Calculated properties

r²SCAN+U predicts that CaY2MoO6 [#1] has a C45 of 1.6 GPa, a C46 of -7.3 GPa and a C56 of -1.2 GPa.
DFT-r2SCAN predicts that MnRh2Cu [P4/mmm] has a resistivity × MFP, worst axis of 8.40 ×10⁻¹⁶ Ω m² and a degree of transport spin polarisation of 21 %.
r²SCAN+rVV10 gives Cs2ZrBr4Cl2 [#12] an energy above hull (E_hull) of 16 meV per atom, an atomisation energy per atom of 3.86 eV/atom and a calculated density of 4.17 g cm⁻³.
rev-vdW-DF2 gives KSb [#14] a unit-cell edge length a of 7.168 Å, a cell parameter along the b axis of 6.966 Å, a unit-cell parameter c of 13.371 Å and an interaxial angle β of 115.14 deg. In experiments on it, a = 7.156, b = 6.917, c = 13.355 Å (diffraction, on the paper's own axes).